DFT results

GeSn₅C₂ in Pmm2, no. 25 by DFT-PBEsol → volume 22.4 Å³/atom
Na₆SbO₅I in F4̄3m, no. 216 by DFT-r2SCAN → volume 18.2 Å³/atom
Au₅InSb₂ in P2₁/m, no. 11 by DFT-r2SCAN → volume 22.1 Å³/atom
KCaAl₂F₉ in C222₁, no. 20 by DFT-r2SCAN → volume 12.7 Å³/atom; vs measured: volume = 12.83 Å³/atom (diffraction)
V₆SiO₈ in P6₃mc, no. 186 by DFT-HSE06 → volume 10.0 Å³/atom
Ba₂FeTaO₆ (barium iron tantalate) in P4/mmm, no. 123, +1.6% biaxial strain in the (001) plane by PET-OMat-S (machine-learned potential) (remark: not the ground state) → volume 14.1 Å³/atom
Tl₃Cd₂Cl₇ in I4/mmm, no. 139 by DFT-HSE06 → volume 30.0 Å³/atom
CaV₂O₆ (calcium metavanadate) in C2/m, no. 12 by DFT (LDA) → volume 11.6 Å³/atom
SrIr₂Zn₃ in P6/mmm, no. 191 by DFT-r2SCAN → volume 17.8 Å³/atom
beta-Ti3Au in Pm-3n by r2SCANh → volume 16.4 Å³/atom; vs measured: volume = 16.54 Å³/atom (diffraction)
Zn3S2Se in P31m by DFT-r2SCAN → volume 20.6 Å³/atom
BiAsO₄ (bismuth orthoarsenate) in I4₁/amd, no. 141 by DFT-PBEsol → volume 14.3 Å³/atom; vs measured: BiAsO4 (P21/c): volume = 13.35 Å³/atom (diffraction)